Simulation summary

CdLa2Rh3 in #164 by PBE → volume 20.9 Å³ per atom
zinc-blende beryllium selenide in #216, +1.2% axial strain in the [110] direction by GFN1-xTB (tight binding) → volume 17.1 Å³ per atom
calcium monoaluminate in #11 by r2SCAN → volume 10.8 Å³ per atom [observed: CaAl2O4 (P21/c): volume = 12.73 Å³/atom (diffraction)]
BeO3Sr2 in #12 by r2SCAN → volume 13.2 Å³ per atom
F5FeSn in #2 by PBE → volume 16.7 Å³ per atom
magnesium monoxide, -1.5% (001) biaxial strain by PBEsol → volume 9.2 Å³ per atom [observed: unstrained MgO (Fm-3m): volume = 9.31 Å³/atom (296 K, diffraction)]
Na3SbS3 in R3c, at 2 GPa by PBEsol → volume 20.9 Å³ per atom
LaPt5 in #191 by PBE → volume 19.0 Å³ per atom [observed: volume = 18.42 Å³/atom (diffraction)]
rutile-type ruthenium oxide, +1.5% (001) biaxial strain by GFN1-xTB (tight binding) → volume 10.8 Å³ per atom [observed: unstrained RuO2 (P42/mnm): volume = 10.45 Å³/atom (diffraction)]
AlLa2NO3 in #129 by r2SCAN → volume 13.9 Å³ per atom
F6PbSn in #148 by r2SCAN → volume 13.5 Å³ per atom
CuS2Ti in #164 by WC → volume 14.8 Å³ per atom
Ge4Te3I2 in Cm by r2SCAN+D4 → volume 31.2 Å³ per atom
C2MoTa3 in #156 by PET-MAD-S 1.6 (machine-learned potential) → volume 13.5 Å³ per atom
Tl5Se2Br in I4/mcm by r2SCAN+rVV10 → volume 30.0 Å³ per atom
vacancy-ordered double perovskite rubidium hexabromotellurate(IV) in #225 by vdW-DF → volume 36.7 Å³ per atom